Measured properties

composition & method & volume of the conventional unit cell \\
\hline
BaBe2Si2O7 (Pmn21, 24 atoms per cell, diffraction) & experiment & 268 Å³, or 11.17 Å³ per atom \\
GaLi3N2 (E9d, Ia-3, 96 atoms per cell) & experiment & 887.5 Å³, or 9.24 Å³ per atom \\
Mn3Ir (cubic, Pm-3m, Z = 1, paramagnetic state) & experiment & 55.74 Å³, or 13.94 Å³ per atom \\
LiTaO3 (R3c, hexagonal axes, Z = 6, single crystal) & experiment & 317.1 Å³, or 10.57 Å³ per atom \\